- TaCl2Br2 in Cm, no. 8, at 3 GPa: HSE06@PBE computed min. direct gap 1.813 eV
- CsYZr2O6 in Cm, no. 8: DFT-r2SCAN net spin moment 0.00 μB/atom
- TiNbB2F2 in P3m1, no. 156: r²SCAN+rVV10, for the best-conducting or the mean polarisation energy of the lowest-lying plasmon mode for the most conducting or the mean polarization 11.86 eV
- LaAuCdAs2 in P2/m, no. 10: r²SCAN+rVV10 shear modulus 31 GPa, E-modulus 82 GPa
- Ta3Ru2Ti in P4/mmm: DFT-PBEsol min. optical phonon freq. at Γ (imag. as negative) 87.04 cm⁻¹, phonon resistivity ρ_ph perpendicular to c at T = 300 K 32.02 micro-ohm cm, c-axis ρ_e-ph at 300 K 64.00 micro-ohm cm, EPC constant λ 0.603, electron mean free path at 300 K 5.192 nm
- fluorite-type cobalt disilicide in Fm-3m, no. 225, -3% uniaxial strain along [001]: DFT-r2SCAN atomic volume 12.4 Å3/atom [experiment: unstrained CoSi2 (Fm-3m): volume 12.87 Å³/atom (diffraction)]
- WTaAl2 in P4/mmm: DFT-r2SCAN electronic density of states near the Fermi level (within about 0.2 eV) 0.544 states/eV per atom, mean Fermi velocity ⟨v_F⟩ 5.349 10⁵ m/s, polarization-averaged intraband plasma energy 6.443 eV, in-plane Drude plasma frequency 6.532 eV, Drude plasma energy ħω_p along the c axis 6.262 eV, product of resistivity and electron mean free path, averaged over directions 8.575 10⁻¹⁶ Ω m²
- barium monouranate (BaUO4) in R-3m, no. 166: r²SCAN+rVV10 atomic volume 14.8 Å3/atom
- hexagonal vanadium diboride: DFT-PBE min. optical phonon freq. at Γ (imag. as negative) 465.6 cm⁻¹
- Ga3As2Sb in Imm2, (010) surface, 18.5 Å film: HSE06@PBE surface ionization potential (IP) 4.83 eV
- Ni2UO6 in P312, no. 149: r²SCAN+rVV10 atomic volume 10.5 Å3/atom
- cubic Laves phase lanthanum dialuminide: DFT-r2SCAN electronic density of states near the Fermi level (within about 0.2 eV) 0.582 states/eV per atom